Simulation summary

Br$_{12}$Ca$_{3}$Cs$_{4}$Li (Im$\bar{3}$m, #229) / r2SCAN+rVV10 / E$_{hull}$ 48 meV/atom / E$_{coh}$ per atom 3.49 eV per atom / density of states at the Fermi energy 0.65 per eV per atom / unrenormalised electronic heat capacity coefficient 30.8 mJ/(mol K²) / density 3.85 g/cm3
Gd$_{4}$O$_{12}$Zr$_{3}$ (P1, #1) / r²SCAN / phonon entropy at 50 K 27 J/(mol K) / phonon entropy at 100 K 99 J/(mol K) / phonon entropy at 200 K 260 J/(mol K) / phonon entropy at 298 K 397 J/(mol K) / phonon entropy at 600 K 690 J/(mol K) / phonon entropy at 1000 K 923 J/(mol K)
monoclinic SiP2O7 (P21/c) / r²SCAN / phonon entropy at 50 K 4 J/(mol K) / phonon entropy at 100 K 20 J/(mol K) / phonon entropy at 200 K 67 J/(mol K) / phonon entropy at 298 K 115 J/(mol K) / phonon entropy at 600 K 239 J/(mol K) / phonon entropy at 1000 K 351 J/(mol K)
Ga$_{3}$Rh$_{2}$Sc (Cmcm, #63) / r²SCAN / E$_{hull}$ 97 meV/atom / E$_{coh}$ per atom 4.62 eV per atom / density of states at the Fermi energy 0.37 per eV per atom / unrenormalised electronic heat capacity coefficient 5.22 mJ/(mol K²) / density 7.80 g/cm3
t-sodium thiophosphate (Na3PS4) / r²SCAN / constant-volume heat capacity at 50 K 53.6 J/(mol K) / constant-volume heat capacity at 100 K 111.2 J/(mol K) / constant-volume heat capacity at 200 K 159.2 J/(mol K) / constant-volume heat capacity at 298 K 177.6 J/(mol K) / constant-volume heat capacity at 600 K 193.6 J/(mol K) / constant-volume heat capacity at 1000 K 197.6 J/(mol K)
IrTe$_{6}$V$_{2}$ (C2/m, #12) / r²SCAN / E$_{hull}$ 98 meV/atom / E$_{coh}$ per atom 3.72 eV per atom / density of states at the Fermi energy 0.22 per eV per atom / unrenormalised electronic heat capacity coefficient 4.59 mJ/(mol K²) / density 7.85 g/cm3 / formation energy with SOC -0.371 eV per atom
Fe$_{3}$Ta$_{2}$Y (P4/mmm, #123) / r²SCAN / E$_{hull}$ 140 meV/atom / E$_{coh}$ per atom 5.61 eV per atom / density of states at the Fermi energy 0.43 per eV per atom / unrenormalised electronic heat capacity coefficient 6.00 mJ/(mol K²) / density 10.86 g/cm3 / formation energy with SOC 0.058 eV per atom
Cu$_{3}$MoTi$_{4}$ (P4/mmm, #123), under uniaxial strain of -2.4% in the [100] direction / PBEsol+DMFT / electronic heat capacity coefficient 45.544 mJ/(mol K²)
Ni$_{9}$Sn$_{2}$Ti (P4/mmm, #123) / r²SCAN / E$_{hull}$ 4 meV/atom / E$_{coh}$ per atom 4.66 eV per atom / density of states at the Fermi energy 0.39 per eV per atom / unrenormalised electronic heat capacity coefficient 11.2 mJ/(mol K²) / density 9.27 g/cm3 / formation energy with SOC -0.241 eV per atom
NbPdRu$_{2}$ (P4/mmm, #123) / r²SCAN / E$_{hull}$ 46 meV/atom / E$_{coh}$ per atom 6.01 eV per atom / density of states at the Fermi energy 0.70 per eV per atom / unrenormalised electronic heat capacity coefficient 6.64 mJ/(mol K²) / density 11.37 g/cm3
Bi$_{3}$SbTi$_{4}$Zr$_{4}$ (Amm2, #38) / PBEsol+DMFT / electronic heat capacity coefficient 46.38 mJ/(mol K²)
Er$_{3}$Ge$_{3}$Ru$_{2}$ (Cmcm, #63) / r²SCAN / density of states at the Fermi energy 0.36 per eV per atom / unrenormalised electronic heat capacity coefficient 6.80 mJ/(mol K²) / density 9.83 g/cm3
CdMg$_{2}$Se$_{4}$Zn (I$\bar{4}$2m, #121) / harmonic phonons in HSE06 (as a correction to r2SCAN's) / vibrational entropy at 298 K (HSE06) 287.2 J/(mol K) / heat capacity at 298 K in the harmonic approximation (HSE06) 187.2 J/(mol K) / high-to-low edge ratio of the lowest-lying vibrational band gap with the HSE06 hybrid functional (1 for a gapless spectrum) 1.2 / maximum HSE06 phonon frequency at Γ (no NAC) 291 cm^-1 / minimum phonon frequency ω$_{min}$ from the HSE06 hybrid functional (negative if imaginary, otherwise 0) 0 cm^-1 / HSE06 frequency of the softest zone-centre optic mode (negative when imaginary) 65 cm^-1
ZrCu8In3 (R3m) / r²SCAN / E$_{hull}$ 0.0 meV/atom / E$_{coh}$ per atom 3.79 eV per atom / density of states at the Fermi energy 0.27 per eV per atom / unrenormalised electronic heat capacity coefficient 7.6 mJ/(mol K²) / density 8.94 g/cm3
AlHfIrRu (F$\bar{4}$3m, #216) / PET-OMAD-S (machine-learned potential) / lowest optical phonon frequency at Γ (imaginary shown as negative) 172.1 cm^-1 / mean linear thermal expansivity at 300 K 6.599 ppm/K / mean Gruneisen parameter ⟨γ⟩ (300 K) 1.695 / C$_{P}$(T = 300 K) 93.16 J/(mol K) / S at 298.15 K 118.16 J/(mol K)
Ir$_{3}$Ta (P6$_{3}$/mmc, #194) / r²SCAN / E$_{hull}$ 15 meV/atom / E$_{coh}$ per atom 8.07 eV per atom / density of states at the Fermi energy 0.33 per eV per atom / unrenormalised electronic heat capacity coefficient 3.12 mJ/(mol K²) / density 21.24 g/cm3 / formation energy with SOC -0.734 eV per atom [experiment: Ir3Ta (Pm-3m): density 20.6 g/cm³ (approximate)]
MnScZr$_{2}$ (I4/mmm, #139) / r²SCAN / E$_{hull}$ 103 meV/atom / E$_{coh}$ per atom 4.63 eV per atom / density of states at the Fermi energy 1.05 per eV per atom / unrenormalised electronic heat capacity coefficient 9.92 mJ/(mol K²) / density 5.49 g/cm3
CrB$_{2}$ (chromium diboride) (R$\bar{3}$m, #166), double counting: fixed, bands: r2scan, kelvin: 600 / r2SCAN+DMFT at 600 K with a fixed double counting, paramagnetic / band gap of the paramagnetic state from DMFT 0.0 eV / correlation-induced mass enhancement calculated with DMFT 1.28 / coefficient of the T-linear electronic heat capacity per formula unit in DMFT 3.0 mJ/(mol K²) / maximum single-axis long-lived local moment of the paramagnetic phase from DMFT 0.32 Bohr magnetons / largest instantaneous local magnetic moment along one axis from DMFT 1.93 Bohr magnetons [experiment: CrB2 (P6/mmm): band gap 0 eV (a metal, no gap), Sommerfeld coefficient 13.59 mJ/(mol K²)]
AlNSc$_{3}$ (Cmmm, #65) / r²SCAN / E$_{hull}$ 84 meV/atom / E$_{coh}$ per atom 5.21 eV per atom / density of states at the Fermi energy 0.53 per eV per atom / unrenormalised electronic heat capacity coefficient 6.30 mJ/(mol K²) / density 3.38 g/cm3
CoTe$_{5}$ (P2/m, #10) / PBEsol+DMFT / electronic heat capacity coefficient 10.260 mJ/(mol K²)
Ca2Pt4GeSi3 (P-4m2) / r²SCAN / E$_{hull}$ 8 meV/atom / E$_{coh}$ per atom 5.44 eV per atom / density of states at the Fermi energy 0.39 per eV per atom / unrenormalised electronic heat capacity coefficient 9.1 mJ/(mol K²) / density 9.54 g/cm3 / formation energy with SOC -0.950 eV per atom
BaPdO2 (Cmcm) / r²SCAN / constant-volume heat capacity at 50 K 23.2 J/(mol K) / constant-volume heat capacity at 100 K 46.4 J/(mol K) / constant-volume heat capacity at 200 K 71.6 J/(mol K) / constant-volume heat capacity at 298 K 84.0 J/(mol K) / constant-volume heat capacity at 600 K 95.2 J/(mol K) / constant-volume heat capacity at 1000 K 98.0 J/(mol K)
Co$_{4}$Y (I4/mmm, #139) / r²SCAN / E$_{hull}$ 57 meV/atom / E$_{coh}$ per atom 4.66 eV per atom / density of states at the Fermi energy 0.66 per eV per atom / unrenormalised electronic heat capacity coefficient 7.80 mJ/(mol K²) / density 7.28 g/cm3
B$_{3}$Ti$_{2}$ (Cmcm, #63) / r²SCAN / constant-volume heat capacity at 50 K 1.5 J/(mol K) / constant-volume heat capacity at 100 K 15.5 J/(mol K) / constant-volume heat capacity at 200 K 52.5 J/(mol K) / constant-volume heat capacity at 298 K 78.5 J/(mol K) / constant-volume heat capacity at 600 K 109.0 J/(mol K) / constant-volume heat capacity at 1000 K 118.5 J/(mol K)
Ir$_{3}$La$_{2}$PtSi$_{4}$ (P$\bar{4}$m2, #115) / r²SCAN / E$_{hull}$ 64 meV/atom / E$_{coh}$ per atom 6.45 eV per atom / density of states at the Fermi energy 0.48 per eV per atom / unrenormalised electronic heat capacity coefficient 11.3 mJ/(mol K²) / density 10.87 g/cm3 / formation energy with SOC -1.084 eV per atom
Ag3CrSe4 (P-43m) / r2SCAN+rVV10 / constant-volume heat capacity at 50 K 86.4 J/(mol K) / constant-volume heat capacity at 100 K 144.0 J/(mol K) / constant-volume heat capacity at 200 K 180.8 J/(mol K) / constant-volume heat capacity at 298 K 190.4 J/(mol K) / constant-volume heat capacity at 600 K 197.6 J/(mol K) / constant-volume heat capacity at 1000 K 198.4 J/(mol K)
Cu$_{2}$La$_{3}$Pt$_{2}$Si$_{4}$ (Immm, #71) / r²SCAN / E$_{hull}$ 87 meV/atom / E$_{coh}$ per atom 5.38 eV per atom / density of states at the Fermi energy 0.64 per eV per atom / unrenormalised electronic heat capacity coefficient 16.6 mJ/(mol K²) / density 7.93 g/cm3 / formation energy with SOC -0.867 eV per atom
a-Ge$_{0.14}$Se$_{0.86}$ / r2SCAN+rVV10 (remark: a learned potential made the glass) / vibrational entropy S$_{vib}$ at 300 K 5.14 k_B per atom / zero-point energy 26.3 meV/atom
F$_{11}$YZr$_{2}$ (Ibam, #72) / r²SCAN / phonon entropy at 50 K 27 J/(mol K) / phonon entropy at 100 K 92 J/(mol K) / phonon entropy at 200 K 228 J/(mol K) / phonon entropy at 298 K 337 J/(mol K) / phonon entropy at 600 K 559 J/(mol K) / phonon entropy at 1000 K 732 J/(mol K)
MoTa$_{5}$ (P$\bar{3}$m1, #164) / PBEsol+DMFT / electronic heat capacity coefficient 15.570 mJ/(mol K²)
As$_{4}$Hf$_{2}$NiPd$_{3}$Zr (Pm, #6) / r²SCAN / E$_{hull}$ 16 meV/atom / E$_{coh}$ per atom 5.11 eV per atom / density of states at the Fermi energy 0.09 per eV per atom / unrenormalised electronic heat capacity coefficient 2.3 mJ/(mol K²) / density 9.65 g/cm3 / formation energy with SOC -0.850 eV per atom
Co$_{2}$Pt$_{3}$Zn (P4/mmm, #123) / r²SCAN / E$_{hull}$ 19 meV/atom / E$_{coh}$ per atom 4.94 eV per atom / density of states at the Fermi energy 0.55 per eV per atom / unrenormalised electronic heat capacity coefficient 7.80 mJ/(mol K²) / density 15.58 g/cm3 / formation energy with SOC -0.266 eV per atom